DFT results

Compound  Symmetry  measured  Theory  Mean atomic volume [Å^3/atom]
PbMgS2  I-42d  -  PET-MAD-S 1.6 (machine-learned potential)  28
CoPt  No. 194  CoPt (P4/mmm): volume 13.34 Å³/atom (diffraction)  r²SCAN  13
bct elemental silicon  No. 139  Si (Fd-3m): volume 20.02 Å³/atom (298 K, diffraction)  Tersoff (force field)  21
Zr4PtCu  P4/mmm  -  EAM (force field)  20
PdSnZr  No. 194  PdSnZr (F-43m): volume 21.05 Å³/atom (diffraction)  r2SCANh  19
La3InSe6  Cmc21  -  r2SCAN+rVV10  30
CSi4Sn3  No. 8  -  LDA  20
Gd3OZr  No. 115  -  r²SCAN  24